Cs2NaTiCl6 (Fm-3m), at 6 GPa | r2SCAN | volume: 24.0 Å³/atom
Ti3Ni3PdAs4 (Pm) | r2SCAN | volume: 15.1 Å³/atom
TiTaNb2 (F-43m) | r2SCAN | volume: 17.8 Å³/atom
GeS2 (I-42d), +2.4% biaxial strain in the (110) plane | MACE-MPA-0 (machine-learned potential) | volume: 25.9 Å³/atom [measured: unstrained GeS2 (I-42d): volume 22.88 Å³/atom (diffraction)]
HfPb2 (P21/m) | PET-OMAD-S (machine-learned potential) | volume: 24.5 Å³/atom
Ta6NbCo6 (R-3m) | r2SCAN | volume: 14.2 Å³/atom
Ca3Pb6Sb6H (Cm), no spin | r2SCAN | volume: 31.8 Å³/atom
GaAs (P4_2/mnm) | Tersoff (force field) | volume: 23.9 Å³/atom [measured: GaAs (F-43m): volume 22.59 Å³/atom (diffraction)]